Simulation summary

Q: What does r²SCAN+rVV10 give for HgBe2In2I6 in P-1, #2?
A: The field gradient Vzz (Be) is 0.23 ×10²¹ V/m², the field gradient's asymmetry (Be) is 0.91, the quadrupole coupling size (Be) is 0.293 MHz, the highest NQR line (Be) is 0.166 MHz, the field gradient Vzz (In) is -9.76 ×10²¹ V/m² and the field gradient's asymmetry (In) is 0.41.

Q: What does r²SCAN+D3(BJ) give for Li2RaSiS4 in I-42m, #121?
A: The formation energy is -1.64 eV/atom.

Task: estimate the LDA result for HfSi3C4 in P-43m, #215 (50% unlike-species pairs, Imm2 ordering).
Answer: bulk modulus 205 GPa

Q: What does r²SCAN with HSE06 band edges give for the point defect Ti_Ga in GaN (at the allowed chemical potentials that minimize its formation energy) (remark: further charges may be stable)?
A: The formation energy with Fermi level at valence band top (charge +1) is -1.13 eV and the formation energy with Fermi level at valence band top (charge 0) is 1.78 eV.

Task: estimate the HSE06+SOC result for electrons in AcOBr in P4/nmm.
Answer: Seebeck coefficient at 900 K (doping 1e+18 per cm³) -548 μV/K, Seebeck coefficient at 900 K (doping 1e+19 per cm³) -351 μV/K and Seebeck coefficient at 900 K (doping 1e+20 per cm³) -168 μV/K

Task: estimate the r²SCAN+rVV10 result for Ba6SbSe4 in Cmcm, #63.
Answer: electrons per atom (filled shells, Se 4p) 5.5 and band centre from the Fermi level (filled shells, Se 4p) -3.37 eV

Task: estimate the r2SCAN result for AmTiSbO6 in P312, #149.
Answer: site moments (Am) 5.48 μB

Q: What does r2SCAN give for RhCuAg in P4/nmm, #129?
A: The absorption of a small sphere in water (400 to 700 nm) is 14 μm²/μm³ and the absorption of a small sphere in water (700 to 1350 nm) is 2.8 μm²/μm³.

Task: estimate the r2SCAN result for Ca6Pt2Au in Immm, #71.
Answer: volume 28.8 Å³/atom

Q: What does r2SCAN give for Pd2Cu3Ag in P4/mmm, #123?
A: The volume is 13.6 Å³/atom.

Q: What does PET-OMat-S (machine-learned potential) give for AuGeAs2 in C2/m (+1.5% biaxial strain in the (010) plane)?
A: The lowest optical phonon at the zone centre (negative if imaginary) is -47.64 cm⁻¹.

Task: estimate the r²SCAN+rVV10 result for CsGaZrBr6 in P-31c, #163.
Answer: electron mass (in the ab plane) 9.9 m_e and electron mass (along c) 34 m_e

Task: estimate the r2SCAN result for AgSiTeO6 in C2/c, #15.
Answer: volume 11.4 Å³/atom

Q: What does r2SCAN give for RaPb3F8 in I4/mmm, #139?
A: The formation energy is -2.92 eV/atom.

Task: estimate the HSE06 result for the point defect V_N in amorphous AlN (arithmetic mean over sites) (remark: this method failed its lab check in oxides; a learned potential made the glass).
Answer: transition level above valence band (+3/+2) 1.23 eV, transition level below conduction band (+3/+2) 2.29 eV, transition level above valence band (+2/+1) 1.02 eV, transition level below conduction band (+2/+1) 2.49 eV, transition level above valence band (+1/0) 2.90 eV and transition level below conduction band (+1/0) 0.62 eV

Task: estimate the r2SCAN result for YAuO2 in R-3m, #166.
Answer: energy above hull 60 meV/atom, cohesive energy 5.75 eV/atom, density 8.00 g/cm³ and formation energy with spin-orbit coupling -2.435 eV/atom

Task: estimate the HSE06+D3(BJ) result for Ga2TeSe in R3m.
Answer: theoretical band gap 1.20 eV
Experimentally, GaTe0.5Se0.5 (alloy, monoclinic, C2/m) has a band gap of 1.8 eV (nanostructure, photoluminescence).

Q: What does r2SCAN give for V2NiPt3 in Cmmm, #65?
A: The formation energy is -0.50 eV/atom.

Q: What does PET-OMat-S (machine-learned potential) give for PtPbF6 in R-3, #148?
A: The lowest optical phonon at the zone centre (negative if imaginary) is 83.96 cm⁻¹.

Task: estimate the r2SCAN result for V3Fe in Pm-3n, #223 (biaxially strained by -1.5% in the (001) plane).
Answer: density 7.200 g/cm³, mean distance to the nearest neighbour 2.354 Å, shortest distance from V to its first shell of neighbours 2.273 Å, longest distance from V to its first shell of neighbours 2.830 Å and strain normal to the (001) plane 0.942 %

Q: What does r²SCAN+U give for Ba2Cu2Te4O11Br2 in P-1, #2?
A: The formation energy is -1.60 eV/atom.

Q: What does r²SCAN+U give for Nd5Co2O12 in P1 (remark: 4f levels left out)?
A: The energy above hull is 59 meV/atom, the density is 6.47 g/cm³ and the net moment without 4f moments is 0.00 μB per formula unit.

Q: What does r²SCAN+rVV10 give for SnGe2Sb2Te6 in R3m (at 2 GPa)?
A: The lattice constant a is 4.207 Å, the lattice constant c is 62.47 Å, the density is 6.624 g/cm³, the mean distance to the nearest neighbour is 2.918 Å, the shortest distance from Ge to its first shell of neighbours is 2.793 Å and the longest distance from Ge to its first shell of neighbours is 2.794 Å.

Task: estimate the r2SCAN result for CaZrO3 in Cmcm, #63.
Answer: electron mass (along b) 0.49 m_e, electron mass (along c) 0.52 m_e and electron mass (along a) 2.4 m_e

Task: estimate the r²SCAN+rVV10 result for C18H48GeSi4 in R3, #146.
Answer: electrons per atom (filled shells, Ge 4s) 1.2, band centre from the valence band top (filled shells, Ge 4s) -7.09 eV, electrons per atom (filled shells, Ge 4p) 3.1, band centre from the valence band top (filled shells, Ge 4p) -0.86 eV, electrons per atom (filled shells, Si 3p) 2.1 and electrons per atom (filled shells, C 2p) 3.5

Task: estimate the r2SCAN result for LaPt3Cu2 in P6/mmm, #191.
Answer: resistivity times mean free path along worst axis 17.4 ×10⁻¹⁶ Ω m²

Q: What does r²SCAN+rVV10 give for MnFeS2 in P-4m2, #115 (T = 300 K)?
A: The lattice thermal conductivity within one 100 nm grain (a) is 8.9 W/(m K), the lattice thermal conductivity within one 100 nm grain (b) is 8.9 W/(m K) and the lattice thermal conductivity within one 100 nm grain (c) is 1.5 W/(m K).

Q: What does the bands' velocities (r²SCAN, with PBEsol's spin-orbit correction) give for ZrW7 in P4/mmm, #123 (spin-orbit: if heavy)?
A: The plasma energy in r2SCAN, with any correction for spin-orbit coupling is 5.78 eV.

Q: What does LAK give for Ru2PtNi in Cmmm?
A: The density of states within about 0.2 eV of the Fermi level is 1.440 states/eV per atom and the mean Fermi velocity is 3.718 10⁵ m/s.

Task: estimate the r²SCAN with HSE06 band edges result for the point defect Ni_Ga in β-Ga2O3 (4i site at (0.34, 0, 0.19), under the growth conditions most favorable for the defect).
Answer: formation energy with Fermi level at valence band top (charge +1) -0.57 eV, formation energy with Fermi level at valence band top (charge 0) 1.05 eV and formation energy with Fermi level at valence band top (charge -1) 3.32 eV

Task: estimate the r²SCAN+SOC result for YCoB2 in Pnma, #62.
Answer: magnetic anisotropy constant 0.12 MJ/m³ and magnetic anisotropy energy 0.035 meV per magnetic atom

Q: What does r2SCAN give for Y2Se2S in Cmcm, #63?
A: The electron Frohlich coupling is 1.35, the electron polaron binding is 41 meV, the electron polaron mass is 0.73 m_e, the hole Frohlich coupling is 1.34, the hole polaron binding is 41 meV and the hole polaron mass is 0.72 m_e.